{"compound": "SnCoLa2", "space_group": "R3m", "system": "-1.6% (11-20) biaxial strain", "method": "PBEsol+DMFT", "electronic heat capacity coefficient γ [mJ/(mol K²)]": 14.792}
{"compound": "AuNi2Pt3", "space_group": "P4/mmm", "method": "PBEsol+DMFT", "electronic heat capacity coefficient γ [mJ/(mol K²)]": 40.020}
{"compound": "CaCo2P2", "space_group": "P4/nmm", "system": "(100) surface, 3.8 Å film", "method": "PBEsol+DMFT", "electronic heat capacity coefficient γ [mJ/(mol K²)]": 20.830}
{"compound": "Ti4S3O3", "space_group": "C2", "method": "PBEsol+DMFT", "electronic heat capacity coefficient γ [mJ/(mol K²)]": 26.62}
{"compound": "In3CrNb2Hf6", "space_group": "Cmmm", "method": "PBEsol+DMFT", "electronic heat capacity coefficient γ [mJ/(mol K²)]": 23.94}
{"compound": "CoTiGe", "space_group": "P-6m2", "method": "PBEsol+DMFT", "electronic heat capacity coefficient γ [mJ/(mol K²)]": 12.816}
{"compound": "MnP-type palladium monosilicide (PdSi)", "system": "-1.2% uniaxial strain parallel to [001]", "method": "PBEsol+DMFT", "electronic heat capacity coefficient γ [mJ/(mol K²)]": 1.048}
{"compound": "InPt5Co4", "space_group": "P4/mmm", "method": "PBEsol+DMFT", "electronic heat capacity coefficient γ [mJ/(mol K²)]": 206.7}
{"compound": "CoAsTe", "space_group": "Pmn21", "method": "PBEsol+DMFT", "electronic heat capacity coefficient γ [mJ/(mol K²)]": 1.869}
{"compound": "Al8CoTi2", "space_group": "P4/mmm", "method": "PBEsol+DMFT", "electronic heat capacity coefficient γ [mJ/(mol K²)]": 12.06}
{"compound": "kotulskite (palladium monotelluride) (PdTe)", "method": "PBEsol+DMFT", "electronic heat capacity coefficient γ [mJ/(mol K²)]": 2.528, "lab value": "Sommerfeld coefficient 6.3 mJ/(mol K²) (below 10 K, from the heat capacity, on a polycrystal)"}
{"compound": "cubic NbSrO3", "method": "PBEsol+DMFT", "electronic heat capacity coefficient γ [mJ/(mol K²)]": 4.130}
{"compound": "ordered Hf0.5Zr0.25Ti0.25N", "space_group": "P3m1", "method": "PBEsol+DMFT", "electronic heat capacity coefficient γ [mJ/(mol K²)]": 1.556}
{"compound": "AuPdSb2", "space_group": "P-3m1", "system": "at 4 GPa", "method": "PBEsol+DMFT", "electronic heat capacity coefficient γ [mJ/(mol K²)]": 3.788}
{"compound": "SnNiPtLa", "space_group": "R3m", "method": "PBEsol+DMFT", "electronic heat capacity coefficient γ [mJ/(mol K²)]": 6.864}
{"compound": "dicobalt boride (Co2B)", "space_group": "I4/mcm", "method": "PBEsol+DMFT", "electronic heat capacity coefficient γ [mJ/(mol K²)]": 32.31, "lab value": "Sommerfeld coefficient 13.401 mJ/(mol K²)"}
{"compound": "Ni2Te", "space_group": "Cmcm", "method": "PBEsol+DMFT", "electronic heat capacity coefficient γ [mJ/(mol K²)]": 10.443}
{"compound": "Mo4Se3", "space_group": "R-3m", "method": "PBEsol+DMFT", "electronic heat capacity coefficient γ [mJ/(mol K²)]": 8.792}
{"compound": "SnFeRuZr", "space_group": "P4/nmm", "method": "PBEsol+DMFT", "electronic heat capacity coefficient γ [mJ/(mol K²)]": 2.020}
{"compound": "MnFeCoNi", "space_group": "I-4m2", "method": "PBEsol+DMFT", "electronic heat capacity coefficient γ [mJ/(mol K²)]": 70.40}
{"compound": "Ni3Rh4Ge", "space_group": "I4/mmm", "method": "PBEsol+DMFT", "electronic heat capacity coefficient γ [mJ/(mol K²)]": 40.320}
{"compound": "Rh3Y2Si (10-10) surface", "space_group": "P6_3/mmc", "system": "4.7 Å thick film", "method": "PBEsol+DMFT", "electronic heat capacity coefficient γ [mJ/(mol K²)]": 15.516}
{"compound": "V3Se", "space_group": "I-42m", "system": "+1.5% uniaxial strain parallel to [001]", "method": "PBEsol+DMFT", "electronic heat capacity coefficient γ [mJ/(mol K²)]": 15.268}
{"compound": "Cr2PbO6", "space_group": "P-31m", "method": "PBEsol+DMFT", "electronic heat capacity coefficient γ [mJ/(mol K²)]": 46.458}